CaTl2Si2 [P4mm], +1% biaxial strain in the (110) plane, other dimensions held
functional: revPBE+D3(BJ)
calculated band gap: 0.00 eV

Hf [P6/mmm]
functional: r2SCAN meta-GGA
calculated band gap: 0.00 eV
experimental value: Hf (phase not stated): band gap = 0 eV (a metal, no gap)

rosiaite-type CaSb2O6
functional: HSE06 hybrid DFT
calculated band gap: 4.89 eV
experimental value: band gap = 5.0 eV (powder, optical)

WO2Cl2 [Fmm2]
functional: HSE06 hybrid DFT
calculated band gap: 3.53 eV
experimental value: WO2Cl2 (Cc): band gap = 2.8 eV (UV-vis diffuse reflectance)

K2NaBAs2 [Immm]
functional: r2SCAN+rVV10
calculated band gap: 1.12 eV

InAlO3 [R3m], under biaxial strain of -1.5% in the (0001) plane
functional: HSE06@PBE
calculated band gap: 4.10 eV

Na2MgS2 [P-4m2]
functional: PBEsol+D3(BJ)
calculated band gap: 2.92 eV

BaAlSiH [P3m1], -0.8% uniaxial strain along [0001]
functional: PBE0@PBE
calculated band gap: 1.70 eV

PbBeO2 [C2221]
functional: DD-r2SCANH with spin-orbit coupling
calculated band gap: 3.65 eV

K2YNpO6 [Fm-3m]
functional: r2SCAN meta-GGA
calculated band gap: 1.42 eV

InGaSe2 [R3m], sheet, 1-layer slab
functional: DFT (PBEsol)
calculated band gap: 1.55 eV

Mn6OsIr6 [I4/mmm]
functional: r2SCAN meta-GGA
calculated band gap: 0.00 eV

γ-MgH2
functional: HSE06 hybrid DFT
calculated band gap: 4.74 eV

PtS [P42/mmc], -0.75% uniaxial strain along [001]
functional: HSE06 hybrid DFT
calculated band gap: 1.70 eV
experimental value: unstrained PtS (P42/mmc): band gap = 1.4 eV (powder, diffuse reflectance)

AgTe [P63/mmc]
functional: HSE06 hybrid DFT
calculated band gap: 0.00 eV
experimental value: AgTe (orthorhombic, Pnma): band gap = 0.73 eV

ArNiF4 [P-1]
functional: r2SCAN+rVV10
calculated band gap: 0.00 eV

Cs2Pb2O3 [I213]
functional: r2SCAN+rVV10
calculated band gap: 1.99 eV

AlF3 [C2/c]
functional: HSE06 hybrid DFT
calculated band gap: 10.33 eV
experimental value: AlF3 (R-3c): band gap = 11.0 eV (approximate value)

GaAlSb2 [P-4m2], at 6 GPa
functional: DFT (PBEsol)
calculated band gap: 0.60 eV

KCaRu4P4 [Cmmm]
functional: r2SCAN meta-GGA
calculated band gap: 0.00 eV

In4PAs2Sb [Cm], under biaxial strain of -1.5% in the (001) plane
functional: HSE03
remark: doubtful: the step to a band edge, which was taken from another method's bands, may not hold here
calculated band gap: 0.00 eV

HP-Bi2O3
functional: HSE06 hybrid DFT
calculated band gap: 2.60 eV
experimental value: Bi2O3 (phase not stated): band gap = 2.8 eV (n-type)

TlAlBr4 [Pnna]
functional: r2SCAN+rVV10
calculated band gap: 4.50 eV

RbLiS [P4/nmm]
functional: GW (G₀W₀@PBE)
calculated band gap: 4.62 eV

ZrWMo2N4 [P2/m], at 1.5 GPa
functional: rSCAN
calculated band gap: 0.00 eV

AlPO4 [C222]
functional: r2SCAN meta-GGA
calculated band gap: 6.44 eV
experimental value: AlPO4 (phase not stated): optical gap = 8.1 eV

KI [Fm-3m], at 1 GPa
functional: HSE06@PBE
calculated band gap: 5.09 eV
experimental value: KI (Fm-3m) at ambient pressure: band gap = 6.3 eV (direct)

zinc-blende SiGe [F-43m], -1.5% biaxial strain in the (001) plane
functional: DFT (PBE)
calculated band gap: 0.45 eV
experimental value: Si0.5Ge0.5 (alloy, amorphous): optical gap = 1.45 eV (film, hydrogenated a-Si,Ge:H, about 50 at.% Ge, glow discharge, Tauc plot)

Li2NiCoO4 [P2/m]
functional: r2SCANh
calculated band gap: 1.00 eV

AgMgF3 [R-3]
functional: evGW0
calculated band gap: 5.78 eV

NaGaO2 [Pna21]
functional: HSE06 hybrid DFT
calculated band gap: 4.65 eV

Mg4HfSiO8 [C2/m], at 16 GPa
functional: revPBE
calculated band gap: 3.66 eV